First-principles data

Task: estimate the HSE06 result for MgZrCl6 (P-31c).
Answer: calculated E_g 4.86 eV

Q: What does LDA give for Sr₂NiAuN (P4/mmm, no. 123)?
A: The calculated E_g is 0.00 eV.

Q: What does HSE06 give for La₃BiO₃ (C2/c, no. 15)?
A: The calculated E_g is 0.87 eV.

Q: What does r2SCAN+rVV10 give for Bi₃Se₄ (Cmmm, no. 65)?
A: The calculated E_g is 0.00 eV.

Task: estimate the HSE06 result for AlWN₃ (R-3, no. 148).
Answer: calculated E_g 2.55 eV

Q: What does r²SCAN give for PdRhTeO₆ (P-31c, no. 163)?
A: The calculated E_g is 0.00 eV.

Q: What does HSE06 give for K2B12F12 (C2/c)?
A: The calculated E_g is 3.97 eV.

Q: What does HISS+SOC give for HfSb₂ (hafnium diantimonide) (P4/nmm, no. 129) (+4.5% shear strain between [110] and [001])?
A: The calculated E_g is 0.00 eV.

Task: estimate the HSE06+D3(BJ) result for orpiment (arsenious sulfide) (P2₁/c, no. 14) (-1.2% uniaxial strain along [001]).
Answer: calculated E_g 2.74 eV
Experiment gives unstrained As2S3 (monoclinic, P21/c) a band gap of 2.5 eV.

Task: estimate the HSE06 result for Na₅CmO₅ (C2/m, no. 12).
Answer: calculated E_g 0.59 eV

Task: estimate the PBEsol result for layered perovskite Rb₂NiF₄ (spins up-up-down) (remark: doubtful).
Answer: calculated E_g 0.55 eV

Task: estimate the HISS result for a (11-20) thin film of RhCo₃Pt (about 8 Å thick, with Ni for the outermost Rh).
Answer: calculated E_g 0.00 eV

Q: What does r2SCAN+rVV10 give for Au₂Sn₂O₃ (Pm, no. 6)?
A: The calculated E_g is 0.00 eV.

Task: estimate the r²SCAN result for ZrPd₆Zn (P4/mmm, no. 123).
Answer: calculated E_g 0.00 eV

Q: What does DD-PBE0 give for Sr₃Sc₂Cu₂O₅Se₂ (I4/mmm, no. 139)?
A: The calculated E_g is 2.90 eV.
As measured, it has a band gap of 2.9 eV.

Q: What does HSE06 give for Al₂SeS₂ (C2/m, no. 12)?
A: The calculated E_g is 2.87 eV.